Values from experiment

formula	unit cell volume (measured)
C13H5F4 (P-1, Z = 2, 120 K, diffraction)	476.9 Å³, or 10.84 Å³ per atom
La3Lu2Ga3O12 (Ia-3d, Z = 8, X-ray diffraction)	2162 Å³, or 13.51 Å³ per atom
Co9S8 (Fm-3m, 68 atoms per cell, X-ray powder diffraction)	979.1 Å³, or 14.40 Å³ per atom
C5H7O2N3S (P21/c, Z = 4, 293 K, diffraction)	775.8 Å³, or 10.78 Å³ per atom
HfIr3 (Pm-3m, Z = 1)	60.84 Å³, or 15.21 Å³ per atom
Sr2ZnS3 (Pnma, 24 atoms per cell, powder)	564.4 Å³, or 23.52 Å³ per atom
C10H8Cl3NOS (P-1, 48 atoms per cell, 298 K, diffraction)	618 Å³, or 12.88 Å³ per atom
Tl3AsSe3 (R3m, hexagonal axes, Z = 3, single crystal, single-crystal X-ray diffraction)	598.5 Å³, or 28.50 Å³ per atom
PuO2 (Fm-3m, 12 atoms per cell, 298 K)	157.1 Å³, or 13.09 Å³ per atom
CoTa2O6 (P42/mnm, Z = 2, powder, neutron diffraction)	205.7 Å³, or 11.43 Å³ per atom
Rb3MgH5 (P4/ncc, Z = 4, diffraction)	800.4 Å³, or 22.23 Å³ per atom
C8HF6N2O3Os (P-421m, 84 atoms per cell, 295 K, diffraction)	1165 Å³, or 13.87 Å³ per atom